## V3Nb3Ge2Si (space group P-62m)
SevenNet-0 (machine-learned potential) results
lowest zone-centre optic mode frequency (negative when imaginary): 106.5 cm^-1

## RuAl2 (space group I4/mmm), -2.25% uniaxial strain along [110]
MACE-MPA-0 (machine-learned potential) results
lowest zone-centre optic mode frequency (negative when imaginary): 232.1 cm^-1

## TaRhCo (space group P63/mmc)
HSE06 results
lowest zone-centre optic mode frequency (negative when imaginary): 74.31 cm^-1

## GaAl2BSb4 (space group Pm)
PBEsol results
lowest zone-centre optic mode frequency (negative when imaginary): 50.64 cm^-1

## Ba3BeN2Se (space group P4/mmm)
PBEsol results
lowest zone-centre optic mode frequency (negative when imaginary): -136.4 cm^-1

## tetragonal BeHgZn2S4 (space group I-42m, no. 121)
PBEsol results
lowest zone-centre optic mode frequency (negative when imaginary): 60.38 cm^-1
mean clamped-ion dielectric constant: 6.781
static refractive index n(0) averaged over directions: 2.604
optical anisotropy Δn (n_e − n_o): -0.110

## tetragonal ordered Sr0.75Ca0.25Br2 (space group I4/mmm, no. 139)
PBEsol results
lowest zone-centre optic mode frequency (negative when imaginary): 14.37 cm^-1
mean clamped-ion dielectric constant: 3.500
static refractive index n(0) averaged over directions: 1.871
optical anisotropy Δn (n_e − n_o): -0.001

## rhombohedral TiMo2Nb3C3 (space group R3, no. 146)
PBEsol results
lowest zone-centre optic mode frequency (negative when imaginary): 172.4 cm^-1
ab-plane electron-phonon resistivity at 300 K: 35.01 μΩ cm
phonon-limited resistivity along the c axis at 300 K: 34.81 μΩ cm
electron-phonon interaction constant lambda: 0.336
electron mean free path λ (300 K): 5.771 nm

## tetragonal Ba3PdO4 (space group I4/mmm, no. 139)
PBEsol results
lowest zone-centre optic mode frequency (negative when imaginary): -25.29 cm^-1

## D022 VAl3 (space group I4/mmm, no. 139), biaxial ε_∥ = +1%, (110) plane
r²SCAN results
lowest zone-centre optic mode frequency (negative when imaginary): 221.7 cm^-1

## orthorhombic Zr2Ni2Sn (space group Cmmm, no. 65), biaxial ε_∥ = +1.5%, (010) plane
LDA results
lowest zone-centre optic mode frequency (negative when imaginary): 88.22 cm^-1

## trigonal Ti3MoAl2 (space group P-3m1, no. 164)
EAM (force field) results
lowest zone-centre optic mode frequency (negative when imaginary): 101.3 cm^-1

## MnFe7 (space group Fm-3m), on the lattice of MnNi7
SevenNet-l3i5 (machine-learned potential) results
lowest zone-centre optic mode frequency (negative when imaginary): -91.14 cm^-1

## Ga3AlNAs3 (space group Cm)
PBEsol results
lowest zone-centre optic mode frequency (negative when imaginary): 59.09 cm^-1

## orthorhombic SrCaAu2Zn (space group Imm2, no. 44)
PBEsol results
lowest zone-centre optic mode frequency (negative when imaginary): 57.58 cm^-1

## trigonal WV3S6Te2 (space group P3m1, no. 156)
rVV10 results
lowest zone-centre optic mode frequency (negative when imaginary): 14.63 cm^-1

## tetragonal BSb (space group P42/mnm, no. 136)
HISS results
lowest zone-centre optic mode frequency (negative when imaginary): 40.72 cm^-1

## monoclinic SbSeCl (space group C2/m, no. 12), biaxial ε_∥ = +3%, (100) plane
r²SCAN+D3(BJ) results
lowest zone-centre optic mode frequency (negative when imaginary): -52.98 cm^-1

## tetragonal AgCuZn2 (space group P4/mmm, no. 123)
PBEsol results
lowest zone-centre optic mode frequency (negative when imaginary): 106.7 cm^-1

## tetragonal Sc4IrZn3 (space group P4/mmm, no. 123)
HSE06 results
lowest zone-centre optic mode frequency (negative when imaginary): 58.92 cm^-1

## cubic Cu2C (space group Fm-3m, no. 225)
r²SCAN results
lowest zone-centre optic mode frequency (negative when imaginary): 207.9 cm^-1

## 1T-TiTe2 (space group P-3m1, no. 164)
LDA results
lowest zone-centre optic mode frequency (negative when imaginary): 103.5 cm^-1

## monoclinic PdSe2 (space group P21/c, no. 14), under 1 GPa
vdW-DF3-opt2 results
lowest zone-centre optic mode frequency (negative when imaginary): 57.40 cm^-1

## ZnCd2STe2 (space group P3m1)
PBEsol results
lowest zone-centre optic mode frequency (negative when imaginary): 21.51 cm^-1

## rhombohedral BaRh2Si (space group R-3m, no. 166)
MACE-MPA-0 (machine-learned potential) results
lowest zone-centre optic mode frequency (negative when imaginary): 32.10 cm^-1

## monoclinic Na2NiZnO4 (space group P2/m, no. 10), uniaxial [100] strain of +1.2%
r²SCAN results
lowest zone-centre optic mode frequency (negative when imaginary): 128.6 cm^-1

## tetragonal Ca2OTe (space group I-42d, no. 122)
HSE06 results
lowest zone-centre optic mode frequency (negative when imaginary): 68.74 cm^-1

## 1T-SnSe2 (space group P-3m1, no. 164), under 2 GPa
r²SCAN+D3(BJ) results
lowest zone-centre optic mode frequency (negative when imaginary): 132.5 cm^-1
κ_l,avg (300 K): 7.518 W/m·K
phonon thermal conductivity κ_ph in the plane normal to c at 300 K: 10.03 W/m·K
directionally averaged lattice thermal conductivity at 300 K without isotope scattering: 7.688 W/m·K
experiment: SnSe2 (P-3m1) at ambient pressure: thermal conductivity 6.9 W/(m K) (single crystal, in the basal plane, 300 K, laser flash)

## tetragonal V3W2 (space group I4/mmm, no. 139)
HSE06 results
lowest zone-centre optic mode frequency (negative when imaginary): 68.11 cm^-1

## orthorhombic CuSi2P3 (space group Imm2, no. 44)
PET-OMAD-S (machine-learned potential) results
lowest zone-centre optic mode frequency (negative when imaginary): 102.8 cm^-1
κ_l,avg (300 K): 23.61 W/m·K
directionally averaged lattice thermal conductivity at 300 K without isotope scattering: 23.93 W/m·K

## Sc3InAlN5 (space group Imm2)
HSE06 results
lowest zone-centre optic mode frequency (negative when imaginary): -134.0 cm^-1

## Sc6O (space group P-31m), -3% uniaxial strain along [0001]
r²SCAN results
lowest zone-centre optic mode frequency (negative when imaginary): 158.6 cm^-1